Simulation summary

LaGa3N4 (space group P3121), no spin by r2SCAN -> mass per unit volume 6.44 g/cc, cohesive energy (E_coh) 4.74 eV per atom
HfP₂S₆ (space group Fdd2) by r²SCAN+rVV10 -> mass per unit volume 3.06 g/cc
amorphous 80.9SiO₂-9.3Al₂O₃-9.8TiO₂ (mol%) by a learned potential -> ρ_mass 2.306 g/cc, number density 67.131 atoms/nm³, ⟨CN_cation⟩ 4.056
AgGe₃Te₄ (space group Pm) by r²SCAN+rVV10 -> mass per unit volume 6.75 g/cc, E_compound − E_competing phases 27 meV per atom, cohesive energy (E_coh) 3.21 eV per atom, density of states at the Fermi level 0.34 per eV per atom
CoGaAl (space group Cmmm) by r2SCAN -> mass per unit volume 6.09 g/cc, E_compound − E_competing phases 59 meV per atom, cohesive energy (E_coh) 4.02 eV per atom, density of states at the Fermi level 0.27 per eV per atom
Fe₂HfSe₄ (space group C2/m) by r²SCAN+U+rVV10 -> mass per unit volume 6.02 g/cc
LaNiGe2 (space group Cmcm) by r2SCAN -> mass per unit volume 7.36 g/cc, E_compound − E_competing phases -47 meV per atom, cohesive energy (E_coh) 4.90 eV per atom, density of states at the Fermi level 0.45 per eV per atom
amorphous 49.4ZrO₂-35.6SiO₂-14.9Ta₂O₅ (mol%) by r²SCAN+rVV10 (remark: a learned potential made the glass) -> mass density ρm 5.196 g/cc, modulus of elasticity 97.864 GPa, ⟨CN_cation⟩ 5.435, avg. bond length 1.968 Å, energy of formation -3.241 eV per atom
TlCdF3 (space group Pm-3m) by HSE06 (remark: doubtful: two programs disagree under PBEsol) -> mass per unit volume 6.999 g/cc, mean nearest-neighbour distance 2.414 Å, lattice parameter a 4.459 Å, ⟨dNN⟩ (Cd site, 6-fold coordination) 2.230 Å; vs experiment: density 7.309 g/cm³ (perovskite (cubic), 298 K, X-ray), a = 4.395 Å (X-ray diffraction)
MnZr₃N₅ (space group P4/m) by r2SCAN -> mass per unit volume 5.58 g/cc, E_compound − E_competing phases 68 meV per atom, cohesive energy (E_coh) 6.38 eV per atom
Sc₂Re (space group R3̄m) by r2SCAN -> mass per unit volume 7.39 g/cc, E_compound − E_competing phases 60 meV per atom, cohesive energy (E_coh) 5.33 eV per atom, density of states at the Fermi level 0.99 per eV per atom
a-As₁₆P₅Se₇₉ by r²SCAN+rVV10 (remark: a learned potential made the glass) -> mass density ρm 4.225 g/cc, modulus of elasticity 13.264 GPa, average CN 2.206, avg. bond length 2.375 Å, energy of formation 0.031 eV per atom
Y₅Cu₂Te₂ (space group Cmce) by r²SCAN+rVV10 -> mass per unit volume 5.93 g/cc, E_compound − E_competing phases 28 meV per atom, cohesive energy (E_coh) 4.68 eV per atom, density of states at the Fermi level 0.67 per eV per atom
LaTeO₄F (space group C2/m) by r2SCAN -> mass per unit volume 4.46 g/cc
GdAg₈CuHg₁₄Ga₈S₃₂ (space group P1) by r2SCAN -> mass per unit volume 6.03 g/cc, E_compound − E_competing phases 34 meV per atom, cohesive energy (E_coh) 2.90 eV per atom
AgPN₂ (space group I4̄2d) by r2SCAN -> mass per unit volume 6.28 g/cc, E_compound − E_competing phases 114 meV per atom, cohesive energy (E_coh) 4.13 eV per atom
CaTi4Rh5 (space group P4/mmm) by r2SCAN -> mass per unit volume 7.80 g/cc, E_compound − E_competing phases 10 meV per atom, cohesive energy (E_coh) 5.55 eV per atom, density of states at the Fermi level 0.73 per eV per atom
Ru₃CuAl₄ (space group Cmmm) by r2SCAN -> mass per unit volume 7.434 g/cc, mean nearest-neighbour distance 2.552 Å, lattice parameter a 5.970 Å, b 11.69 Å, cell length c 3.040 Å, ⟨dNN⟩ (Cu site, 8-fold coordination) 2.679 Å
Mg₂Nb₂Se₇ (space group C2/m) by HSE06 -> mass per unit volume 4.161 g/cc, mean nearest-neighbour distance 2.480 Å, lattice parameter a 8.017 Å, b 11.82 Å, cell length c 6.671 Å, conventional unit-cell parameter β 96.42 °
SrHfAu2 (space group P4/mmm) by r2SCAN -> mass per unit volume 11.88 g/cc, mean nearest-neighbour distance 3.003 Å, lattice parameter a 3.500 Å, cell length c 7.533 Å, ⟨dNN⟩ (Au site, 5-fold coordination) 2.892 Å
FeB-type TiSi (space group Pnma) by r2SCAN -> mass per unit volume 4.28 g/cc, E_compound − E_competing phases -45 meV per atom, cohesive energy (E_coh) 5.47 eV per atom, density of states at the Fermi level 0.24 per eV per atom; vs experiment: density 4.21 g/cm³ (X-ray)
amorphous 80TiO₂-15SiO₂-5BaO (mol%) by r²SCAN+rVV10 (remark: a learned potential made the glass) -> mass density ρm 3.813 g/cc, modulus of elasticity 107.126 GPa, ⟨CN_cation⟩ 5.535, avg. bond length 1.981 Å, energy of formation -3.253 eV per atom
YbPt₂As₂ (space group Fmmm) by r2SCAN -> mass per unit volume 12.34 g/cc, mean nearest-neighbour distance 2.631 Å, lattice parameter a 5.476 Å, b 7.507 Å, cell length c 9.338 Å, average bond length from Pt to its 4 closest atoms 2.561 Å
Sr₂YAlO₅ (space group P4₂/mnm) by r2SCAN -> mass per unit volume 4.55 g/cc, E_compound − E_competing phases 32 meV per atom, cohesive energy (E_coh) 6.18 eV per atom